DFT results

Q: What does rSCAN give for tetragonal ordered AlAs0.5Sb0.5 in P-4m2 ((001) plane strained biaxially by +2%, remaining dimensions unchanged) (remark: without LO-TO splitting)?
A: The top optical phonon is 349 cm-1.

Task: estimate the DFT-PBEsol result for rhombohedral WMoN in R3m (remark: without LO-TO splitting).
Answer: top optical phonon 641 cm-1

Measurements on ZnS (F-43m) find a highest zone-centre phonon of 277 cm⁻¹ (Raman scattering at room temperature).
Task: estimate the DFT-PBEsol result for zinc-blende ZnS in F-43m (remark: without LO-TO splitting).
Answer: top optical phonon 277 cm-1

Q: What does DFT (r2SCAN) give for monoclinic Rb3LuGe3O9 in C2 (remark: without LO-TO splitting)?
A: The top optical phonon is 875 cm-1.